First-principles data

| Compound | Space group | Case | Theory | Remark | Result | experiment |
|---|---|---|---|---|---|---|
| orthorhombic Mg3YTe4 | Cmmm | +3% biaxial strain in the (001) plane | PET-MAD-S 1.6 (machine-learned potential) | - | volume 28.7 Å³ per atom | - |
| MgCdS2 | Cm | - | HSE06 hybrid DFT | - | energy relative to the Pmc21 ordering 2.704 meV atom⁻¹ | - |
| cubic La4Sb3 | I-43d | - | r²SCAN+rVV10 | - | stiffness coefficient c11 114 GPa; stiffness coefficient c12 32.9 GPa; stiffness coefficient c44 24.4 GPa | - |
| NaF(100) on Ar(100) | - | - | r²SCAN+rVV10 with HSE06 band edges | - | hole barrier from NaF into Ar 2.63 eV; electron barrier from Ar into NaF 1.05 eV | - |
| rhombohedral Mn2TiSnO6 | R3 | - | r²SCAN+U | - | bulk modulus B 186 GPa | - |
| YInS3 | P21/m | electrons | HSE06 + spin-orbit coupling | - | 600 K Seebeck coefficient when doped to 1e+18 carriers per cubic centimeter -567 μV/K; 600 K Seebeck coefficient when doped to 1e+19 carriers per cubic centimeter -370 μV/K; 600 K Seebeck coefficient when doped to 1e+20 carriers per cubic centimeter -184 μV/K; 600 K Seebeck coefficient when doped to 1e+21 carriers per cubic centimeter -61 μV/K | - |
| orthorhombic rubidium auride oxide | Pnma | - | r2SCAN meta-GGA | - | E_f -0.77 eV per atom | - |
| monoclinic ordered ScHf2.5Zr2.5 | C2/m | - | r2SCAN meta-GGA | - | real part of the relative permittivity at 633 nm -5.8; Im(ε) at 633 nm 16 | - |
| orthorhombic CaNi4Ge | Cmmm | - | r2SCAN meta-GGA | - | bulk modulus B 140 GPa | - |
| orthorhombic K2Na2NbW3O12 | Pmm2 | - | HSE06 hybrid DFT | - | magnitude of the largest W magnetic moment within atomic spheres 0.12 μB | - |
| cubic titanium monoarsenide | P213 | - | r2SCAN meta-GGA | - | cell length a 5.038 Å; density ρ 6.377 g/cm³; ⟨dNN⟩ 2.630 Å; smallest interatomic separation 2.630 Å | - |
| hexagonal boron nitride | - | F_i defect | DD-RSH-CAM | further charges may be stable | E_ZPL (electron capture, initial charge 0) 5.16 eV; relaxation energy for electron capture in charge state 0 0.95 eV; average vibrational quantum for electron capture by a centre of charge 0 127 meV; classical energy barrier to non-radiative electron capture by the defect in charge state 0 4.64 eV; PL peak position for radiative electron capture by the 0 charge state 4.21 eV; emission FWHM at 300 K for electron capture in charge state 0 0.83 eV | - |
| ReSTe | P-1 | sheet, 1 layer | r²SCAN+D3(BJ) | - | cleavage energy 0.42 J m⁻² | - |
| monoclinic HfPN3 | C2/c | electron transport | HSE06 + spin-orbit coupling | - | 600 K Seebeck coefficient when doped to 1e+18 carriers per cubic centimeter -677 μV/K; 600 K Seebeck coefficient when doped to 1e+19 carriers per cubic centimeter -479 μV/K; 600 K Seebeck coefficient when doped to 1e+20 carriers per cubic centimeter -281 μV/K; 600 K Seebeck coefficient when doped to 1e+21 carriers per cubic centimeter -89 μV/K | - |
| Y6C2Se3S | C2/m | - | r2SCAN meta-GGA | - | real part of the relative permittivity at 633 nm 6.5; Im(ε) at 633 nm 4.4 | - |
| Mg2NF(001) on MoSe2(0001) | - | - | r²SCAN+rVV10 with HSE06 band edges | - | hole barrier from Mg2NF into MoSe2 0.169 eV; electron barrier from MoSe2 into Mg2NF 2.44 eV | - |
| CdZnSe2 | I-42d | electrons | r²SCAN + spin-orbit coupling | - | peak thermoelectric power factor per relaxation time at 300 K 1.3 ×10¹⁰ W/(m K² s); peak thermoelectric power factor per relaxation time at 600 K 3.6 ×10¹⁰ W/(m K² s); peak thermoelectric power factor per relaxation time at 900 K 6.5 ×10¹⁰ W/(m K² s) | - |
| orthorhombic AgGa4S7 | Pmn21 | - | r²SCAN+rVV10 | - | total magnetic moment per atom 0.08 μB per atom | - |
| LaMgAg4In2 | R-3m | - | r2SCAN meta-GGA | - | reflectivity for light of wavelength 450 nm 52 %; reflectivity for light of wavelength 550 nm 53 %; reflectivity for light of wavelength 633 nm 59 %; reflectivity for light of wavelength 650 nm 60 % | - |
| trigonal iron thiogallate | - | spins ferromagnetic | rev-vdW-DF2 | - | volume 19.9 Å³ per atom | FeGa2S4 (P-3m1): volume = 19.91 Å³/atom (diffraction) |
| antiperovskite Ca3BiN | Pm-3m | p-type transport | r²SCAN + spin-orbit coupling | The undoped crystal's own electrons and holes change the coefficient by 10 μV/K or more up to 10¹⁸ per cm³ at 600 K and up to 10¹⁹ at 900 K, and the second set's often at heavier doping and lower temperature too. Those values hang on the gap, and on giving electrons and holes the same relaxation time. r2SCAN usually makes a gap too narrow. HSE06 gives these bands a gap of 0.63 eV | 300 K Seebeck coefficient when doped to 1e+18 carriers per cubic centimeter 305 μV/K; 300 K Seebeck coefficient when doped to 1e+19 carriers per cubic centimeter 132 μV/K; 300 K Seebeck coefficient when doped to 1e+20 carriers per cubic centimeter 41 μV/K | - |
| orthorhombic silver indium diselenide | Pmn21 | - | HSE06 hybrid DFT | - | electronic DOS in a window of about ±0.4 eV centered on the Fermi energy 0.037 states/eV per atom | - |
| CdxPb1−xS (x = 0.875) | P63mc | randomly mixed alloy | r²SCAN+rVV10 | The cell didn't keep the structure that is given, since its atoms moved up to 1.0 Å from their sites, so its values are those of a distorted form | volume 25.7 Å³ per atom | - |
| monoclinic YDS | P21/m | p-type transport | r²SCAN + spin-orbit coupling | - | 300 K Seebeck coefficient when doped to 1e+18 carriers per cubic centimeter 638 μV/K; 300 K Seebeck coefficient when doped to 1e+19 carriers per cubic centimeter 440 μV/K; 300 K Seebeck coefficient when doped to 1e+20 carriers per cubic centimeter 252 μV/K; 300 K Seebeck coefficient when doped to 1e+21 carriers per cubic centimeter 109 μV/K | - |
| rhombohedral Co3Cu5 | R-3m | - | DFT (PBEsol) | the magnetic order is undecided | total magnetic moment per atom 0.00 μB per atom | - |
| rhombohedral Ti3IrSe8 | R-3m | - | r²SCAN+rVV10 | - | calculated energy gap 0.00 eV | - |
| film of Cr(110) on Zr-terminated CaZrO3(010) | - | - | r²SCAN+rVV10 with HSE06 band edges | - | n-type barrier height 1.59 eV | - |
| hexagonal Zr5ZnSb3 (10-11) surface | P63/mcm | top layer a half-occupied layer of Zn, then Zr | r2SCAN meta-GGA | - | surface energy per unit area 1.58 J m⁻² | - |
| hexagonal BaSr4InAl5 | P-6m2 | - | r2SCAN meta-GGA | - | electron occupation of the 3p subshell per aluminum atom 2.6; EF-referenced center of mass of the occupied Al 3p partial DOS -2.28 eV | - |
| cubic ordered NaCaAs0.25P0.75 | P-43m | - | r2SCAN meta-GGA | - | total (electronic + ionic) dielectric constant 9.4 | - |
| orthorhombic RbMgPO4·6H2O | Pmn21 | - | r²SCAN+rVV10 | - | density ρ 2.25 g/cm³ | - |
| tetragonal GaMoO4 | I41md | - | r²SCAN+U | - | bulk modulus B 221 GPa | - |